{"compound": "amorphous Fe51Ge49", "method": "r2SCAN", "remark": "a learned potential made the glass; some cells are partly ordered", "vibrational entropy at 300 K [k_B per atom]": 4.09, "E_ZPE [meV per atom]": 31.4}
{"compound": "monoclinic CaPd₃Sb₂", "space_group": "C2/m", "method": "r2SCAN", "energy above the convex hull [meV per atom]": 38, "cohesive energy of the solid [eV per atom]": 3.95, "total DOS at the Fermi energy [per eV per atom]": 0.41, "band-structure Sommerfeld coefficient γ_band [mJ/(mol K²)]": 5.82, "density ρ [g/cm³]": 8.26, "formation energy with SOC [eV per atom]": -0.699}
{"compound": "tetragonal potassium tetrabromoplatinate(II) (K2PtBr4)", "space_group": "P4/mmm", "method": "r²SCAN+rVV10", "molar heat capacity at constant volume at 50 K [J/(mol K)]": 88.2, "molar heat capacity at constant volume at 100 K [J/(mol K)]": 137.9, "molar heat capacity at constant volume at 200 K [J/(mol K)]": 163.8, "molar heat capacity at constant volume at 298 K [J/(mol K)]": 169.4, "molar heat capacity at constant volume at 600 K [J/(mol K)]": 173.6, "molar heat capacity at constant volume at 1000 K [J/(mol K)]": 174.3}
{"compound": "hexagonal SrMg₃Cu₂", "space_group": "P6/mmm", "method": "r2SCAN", "energy above the convex hull [meV per atom]": 88, "cohesive energy of the solid [eV per atom]": 2.48, "total DOS at the Fermi energy [per eV per atom]": 0.49, "band-structure Sommerfeld coefficient γ_band [mJ/(mol K²)]": 6.96, "density ρ [g/cm³]": 3.61}
{"compound": "tetragonal Nb₅Se₄", "space_group": "I4/m", "method": "PBEsol+DMFT", "Sommerfeld constant [mJ/(mol K²)]": 12.087, "experiment": "Sommerfeld coefficient = 18.09 mJ/(mol K²) (at a low temperature, by heat capacity, on a polycrystal)"}
{"compound": "trigonal Ni₆SnSb", "space_group": "P-3m1", "system": "superlattice with a 2 + 2 repeat", "method": "PBEsol+DMFT", "Sommerfeld constant [mJ/(mol K²)]": 15.488}
{"compound": "Ag6InBi", "space_group": "Pmm2", "method": "r2SCAN", "energy above the convex hull [meV per atom]": 47, "cohesive energy of the solid [eV per atom]": 2.72, "total DOS at the Fermi energy [per eV per atom]": 0.27, "band-structure Sommerfeld coefficient γ_band [mJ/(mol K²)]": 5.12, "density ρ [g/cm³]": 10.35, "formation energy with SOC [eV per atom]": 0.029}
{"compound": "monoclinic Sc₂Al₃Ge₂", "space_group": "C2/m", "method": "r2SCAN", "energy above the convex hull [meV per atom]": 30, "cohesive energy of the solid [eV per atom]": 4.32, "total DOS at the Fermi energy [per eV per atom]": 0.31, "band-structure Sommerfeld coefficient γ_band [mJ/(mol K²)]": 5.11, "density ρ [g/cm³]": 4.26}
{"compound": "orthorhombic Rh₂CuAl₃", "space_group": "Cmmm", "method": "r2SCAN", "energy above the convex hull [meV per atom]": 52, "cohesive energy of the solid [eV per atom]": 5.10, "total DOS at the Fermi energy [per eV per atom]": 0.39, "band-structure Sommerfeld coefficient γ_band [mJ/(mol K²)]": 5.46, "density ρ [g/cm³]": 7.36}
{"compound": "amorphous Si85Al15 oxide", "method": "r²SCAN+rVV10", "remark": "a learned potential made the glass", "vibrational entropy at 300 K [k_B per atom]": 1.68, "E_ZPE [meV per atom]": 103}
{"compound": "Y2Ag3SnSe6", "space_group": "C2/m", "method": "r2SCAN", "energy above the convex hull [meV per atom]": 47, "cohesive energy of the solid [eV per atom]": 3.96, "total DOS at the Fermi energy [per eV per atom]": 0.19, "band-structure Sommerfeld coefficient γ_band [mJ/(mol K²)]": 5.4, "density ρ [g/cm³]": 6.33, "formation energy with SOC [eV per atom]": -1.018}
{"compound": "tetragonal Sr₂RhPdH₆", "space_group": "I4/mmm", "method": "r2SCAN", "energy above the convex hull [meV per atom]": 0.0, "cohesive energy of the solid [eV per atom]": 3.35, "total DOS at the Fermi energy [per eV per atom]": 0.14, "band-structure Sommerfeld coefficient γ_band [mJ/(mol K²)]": 3.2, "density ρ [g/cm³]": 5.86}
{"compound": "orthorhombic La₂Ta₃O₈S₂", "space_group": "Pnnm", "method": "r2SCAN", "vib. entropy (50 K) [J/(mol K)]": 26, "vib. entropy (100 K) [J/(mol K)]": 93, "vib. entropy (200 K) [J/(mol K)]": 231, "vib. entropy (298 K) [J/(mol K)]": 340, "vib. entropy (600 K) [J/(mol K)]": 572, "vib. entropy (1000 K) [J/(mol K)]": 754}
{"compound": "tetragonal RaAc₂Mn₂O₇", "space_group": "I4/mmm", "method": "r²SCAN+U", "energy above the convex hull [meV per atom]": 0.0, "total DOS at the Fermi energy [per eV per atom]": 0.08, "band-structure Sommerfeld coefficient γ_band [mJ/(mol K²)]": 2.4, "density ρ [g/cm³]": 8.73, "formation energy with SOC [eV per atom]": -2.950}
{"compound": "A15 V₃Sn", "method": "PBEsol+DMFT", "Sommerfeld constant [mJ/(mol K²)]": 20.860}
{"compound": "orthorhombic Na₃BeAlSi₂O₈", "space_group": "P2₁2₁2", "method": "r2SCAN", "molar heat capacity at constant volume at 50 K [J/(mol K)]": 30, "molar heat capacity at constant volume at 100 K [J/(mol K)]": 96, "molar heat capacity at constant volume at 200 K [J/(mol K)]": 192, "molar heat capacity at constant volume at 298 K [J/(mol K)]": 250, "molar heat capacity at constant volume at 600 K [J/(mol K)]": 328, "molar heat capacity at constant volume at 1000 K [J/(mol K)]": 356}
{"compound": "orthorhombic CsCuO", "space_group": "Cmcm", "method": "r²SCAN+rVV10", "molar heat capacity at constant volume at 50 K [J/(mol K)]": 31.5, "molar heat capacity at constant volume at 100 K [J/(mol K)]": 46.5, "molar heat capacity at constant volume at 200 K [J/(mol K)]": 59.1, "molar heat capacity at constant volume at 298 K [J/(mol K)]": 65.7, "molar heat capacity at constant volume at 600 K [J/(mol K)]": 72.0, "molar heat capacity at constant volume at 1000 K [J/(mol K)]": 73.8}
{"compound": "cubic CoNi₅S₈", "space_group": "F-43m", "method": "PBEsol+DMFT", "Sommerfeld constant [mJ/(mol K²)]": 23.48}
{"compound": "tetragonal ScCo₂Ag", "space_group": "P4/mmm", "method": "PBEsol+DMFT", "Sommerfeld constant [mJ/(mol K²)]": 52.56}
{"compound": "tetragonal Sm₅Ir₂Tl", "space_group": "I4/mcm", "method": "r²SCAN, quasi-harmonic to first order, at constant pressure, with the electrons' part, if any", "CP (r²SCAN, T = 300 K) [J/(mol K)]": 205.6}
{"compound": "monoclinic MnCrVS₄", "space_group": "Cm", "method": "r2SCAN", "energy above the convex hull [meV per atom]": 62, "cohesive energy of the solid [eV per atom]": 4.41, "total DOS at the Fermi energy [per eV per atom]": 0.08, "band-structure Sommerfeld coefficient γ_band [mJ/(mol K²)]": 1.33, "density ρ [g/cm³]": 4.00}
{"compound": "silicon (Si)", "method": "r2SCAN", "vib. entropy (50 K) [J/(mol K)]": 0.7, "vib. entropy (100 K) [J/(mol K)]": 3.7, "vib. entropy (200 K) [J/(mol K)]": 11.5, "vib. entropy (298 K) [J/(mol K)]": 18.6, "vib. entropy (600 K) [J/(mol K)]": 34.0, "vib. entropy (1000 K) [J/(mol K)]": 46.2, "experiment": "standard entropy = 4.5 cal/(mol K) (cubic)"}
{"compound": "orthorhombic Ti₂PdZn₃", "space_group": "Cmmm", "method": "r2SCAN", "energy above the convex hull [meV per atom]": 65, "cohesive energy of the solid [eV per atom]": 3.32, "total DOS at the Fermi energy [per eV per atom]": 0.42, "band-structure Sommerfeld coefficient γ_band [mJ/(mol K²)]": 5.94, "density ρ [g/cm³]": 7.40}
{"compound": "non-crystalline HfO₂-Al₂O₃-MgO (molar ratio 74.6:13:12.4)", "method": "r²SCAN+rVV10", "remark": "a learned potential made the glass", "vibrational entropy at 300 K [k_B per atom]": 2.23, "E_ZPE [meV per atom]": 72.7}
{"compound": "Y3InN2", "space_group": "P63/mmc", "method": "r2SCAN", "energy above the convex hull [meV per atom]": 49, "cohesive energy of the solid [eV per atom]": 5.53, "total DOS at the Fermi energy [per eV per atom]": 0.32, "band-structure Sommerfeld coefficient γ_band [mJ/(mol K²)]": 4.56, "density ρ [g/cm³]": 5.98}
{"compound": "monoclinic Ba₄Ru₂SO₇", "space_group": "C2/m", "method": "PBEsol+DMFT", "Sommerfeld constant [mJ/(mol K²)]": 40.11}
{"compound": "orthorhombic Ca₃Cu₂Sn₃", "space_group": "Cmcm", "method": "r2SCAN", "energy above the convex hull [meV per atom]": 14, "cohesive energy of the solid [eV per atom]": 3.53, "total DOS at the Fermi energy [per eV per atom]": 0.35, "band-structure Sommerfeld coefficient γ_band [mJ/(mol K²)]": 6.64, "density ρ [g/cm³]": 5.20, "formation energy with SOC [eV per atom]": -0.551}
{"compound": "HfTaCu", "space_group": "P4/nmm", "method": "r2SCAN", "energy above the convex hull [meV per atom]": 52, "cohesive energy of the solid [eV per atom]": 6.14, "total DOS at the Fermi energy [per eV per atom]": 0.78, "band-structure Sommerfeld coefficient γ_band [mJ/(mol K²)]": 5.55, "density ρ [g/cm³]": 13.66, "formation energy with SOC [eV per atom]": -0.070}
{"compound": "orthorhombic CsSmCdTe₃", "space_group": "Cmcm", "method": "r²SCAN+rVV10", "molar heat capacity at constant volume at 50 K [J/(mol K)]": 90.6, "molar heat capacity at constant volume at 100 K [J/(mol K)]": 129.0, "molar heat capacity at constant volume at 200 K [J/(mol K)]": 144.0, "molar heat capacity at constant volume at 298 K [J/(mol K)]": 147.0, "molar heat capacity at constant volume at 600 K [J/(mol K)]": 148.8, "molar heat capacity at constant volume at 1000 K [J/(mol K)]": 149.4}
{"compound": "cubic ZrMoMn₄", "space_group": "F-43m", "method": "r2SCAN", "energy above the convex hull [meV per atom]": 90, "cohesive energy of the solid [eV per atom]": 4.03, "total DOS at the Fermi energy [per eV per atom]": 0.63, "band-structure Sommerfeld coefficient γ_band [mJ/(mol K²)]": 8.94, "density ρ [g/cm³]": 7.42}
{"compound": "monoclinic La₃Ir₂Al₄", "space_group": "C2/m", "method": "r2SCAN", "energy above the convex hull [meV per atom]": 86, "cohesive energy of the solid [eV per atom]": 5.20, "total DOS at the Fermi energy [per eV per atom]": 0.63, "band-structure Sommerfeld coefficient γ_band [mJ/(mol K²)]": 13.23, "density ρ [g/cm³]": 7.33, "formation energy with SOC [eV per atom]": -0.700}
{"compound": "hexagonal ZrNiGa", "space_group": "P-62c", "system": "double counting: fixed, bands: r2scan, kelvin: 600", "method": "r²SCAN+DMFT at 600 K with a fixed double counting", "magnetic-ion contribution to the states at the poorer edge of the DMFT gap (0 if there is no gap or a wide band sets it) [%]": 0.00, "electronic heat capacity coefficient by DMFT [mJ/(mol K²)]": 2.79}